Calculated properties

At the DFT (r2SCAN) level, PbMnPaO₆ in C2, #5 shows a net magnetization of 0.00 Bohr magnetons per atom. According to DFT (r2SCAN), RbKTl2Br2Cl2 in P2/m (remark: doubtful) has a hole effective mass m_h* harmonically averaged over directions of 1.263 m₀. According to hybrid DFT (HSE06), CsPbTaO₄ in P2₁/m, #11 has a computed band-gap energy of 4.25 eV. According to r2SCAN+rVV10, La2InGaTe5 in Cmc21 has a La 5d partial density of states at the Fermi level per eV per La atom of 0.16, a La 4f partial density of states at the Fermi level per eV per La atom of 0.037, an In 5s partial density of states at the Fermi level per eV per In atom of 0.25, an In 5p partial density of states at the Fermi level per eV per In atom of 0.018, a Ga 4s partial density of states at the Fermi level per eV per Ga atom of 0.054 and a Ga 4p partial density of states at the Fermi level per eV per Ga atom of 0.030. At the DFT (r2SCAN) level, PdPtZn in Cmmm shows a perceptual lightness L* of 81, a CIE a* of 0.00, a CIELAB yellow-blue coordinate b* of 4 and a CIELAB chroma C* of 4. At the r2SCAN+rVV10 level, Ca2InBi5 in I4/mmm shows an enthalpy of formation of -0.43 eV atom⁻¹. According to DFT (r2SCAN), Ca₅Au₂In in I4/mcm, #140 has a stiffness coefficient c11 of 55.8 GPa, a stiffness coefficient c12 of 33.6 GPa, a stiffness coefficient c13 of 27.3 GPa, a stiffness coefficient c33 of 49.8 GPa, a stiffness coefficient c44 of 19.3 GPa and a stiffness coefficient c66 of 26.3 GPa. At the DFT (r2SCAN) level, Na₂LiInBr₂Cl₄ in P1, #1 (under uniaxial strain of +0.8% in the [100] direction) shows a strain energy of 0.164 meV atom⁻¹ and a uniaxial stress σ (positive in tension) of 0.249 GPa. According to hybrid DFT (HSE06), Rb₃IrO₄ in I4/mmm, #139 has a computed E_g^dir of 1.78 eV. At the DFT (r2SCAN) level, Ca₂CmTaO₆ in Pc, #7 shows a hole effective mass at 18° from the a* axis of 21 m₀ and a m_h* perpendicular to that direction of 16 m₀. At the DFT (r2SCAN) level, MgRuSi in Pnma shows a shear modulus G of 63.3 GPa, an E of 166 GPa, a Poisson's ratio of 0.31, a mass density of 5.55 g cm⁻³, a modulus of hydrostatic compression of 144 GPa and an A_U of 0.25. At the DFT (r2SCAN) level, Ba₂Ag₄Zn₃Ga in P4̄m2, #115 (remark: metallic, and in good metals electrons carry most of the heat) shows a Pugh's ratio B/G of 5.44, a v_l of 3.06 km s⁻¹, a transverse elastic wave velocity v_t of 1.17 km s⁻¹, an average sound velocity of 1.33 km s⁻¹, a θ_Debye of 139 K and a minimum lattice thermal conductivity of 0.37 W/(m·K). According to r2SCAN+rVV10, C7H6N4Zn in C2/c has a stiffness coefficient c44 of 2.7 GPa, a stiffness coefficient c55 of 11.3 GPa, a stiffness coefficient c66 of 4.3 GPa, a stiffness coefficient c15 of 4.1 GPa, a stiffness coefficient c25 of 4.5 GPa and a stiffness coefficient c35 of -1.4 GPa. At the DFT (LDA) level, CaMgSn in P4/nmm, #129 shows a mean atomic volume of 25.7 Å3/atom. In the lab, CaMgSn (Pnma) shows a volume of 26.68 Å³/atom (diffraction). According to r2SCAN+rVV10, SrAs₂ in P2₁/c, #14 has an enthalpy of formation of -0.91 eV atom⁻¹. According to hybrid DFT (HSE06), LaCuS₂ (1 1 1̄) in P2₁/c, #14 (top layer S, then Cu, from the bulk band edges) has a surface electron affinity χ of 3.27 eV. According to hybrid DFT (HSE06), CaNi₇O₁₂ in Im3̄, #204 has a computed band gap in one spin channel of 3.07 eV. At the r2SCAN with HSE06 band edges level, hydrogen in an interstitial position in Zn₃P₂S₈ in P4̄n2, #118 shows a ZPL energy for hole capture by the -1 charge state of 1.76 eV, a structural relaxation energy after a defect of charge -1 captures a hole of 0.62 eV, a luminescence band maximum for radiative capture of a hole by the defect with charge -1 of 1.14 eV and a PL band width W(300 K) for hole capture by the -1 state of 0.46 eV. At the r2SCAN+rVV10 level, Ba₂Se₃ in Cmc2₁, #36 shows an E_hull of 85 meV atom⁻¹, a cohesive energy per atom of 4.37 eV atom⁻¹ and a mass density of 5.20 g cm⁻³. At the r2SCAN+rVV10 level, Ca₅GaBr₅ in C2/m, #12 shows an E_hull of 14 meV atom⁻¹, a cohesive energy per atom of 3.63 eV atom⁻¹ and a mass density of 3.28 g cm⁻³. According to an estimate of Ce³⁺'s light (r2SCAN+U ΔSCF and a learned potential's force constants), Cs₃Y₂I₉ in C2/c, #15 has an estimated Stokes shift for trivalent cerium of 0.37 eV and an estimated FWHM of each of the two Ce³⁺ emission bands at 300 K of 231 meV. At the DFT (r2SCAN) level, CoV2S4 in C2/m shows an EFG V_zz (Co) of 6.09 ×10²¹ V/m², an asymmetry parameter of the electric field gradient at Co of 0.44, an absolute value of eQV_zz/h at the cobalt nucleus of 61.8 MHz, a Co NQR frequency ν_NQR (highest line) of 13.0 MHz, an EFG V_zz (V) of 2.52 ×10²¹ V/m² and an asymmetry parameter of the electric field gradient at V of 0.80. At the DFT (r2SCAN) level, Ta2Ti4C3N3 in P3m1 shows a mean atomic volume of 10.2 Å3/atom. According to DFT (PBEsol), Sn5SSe3Te in R3m has a mean atomic volume of 26.6 Å3/atom.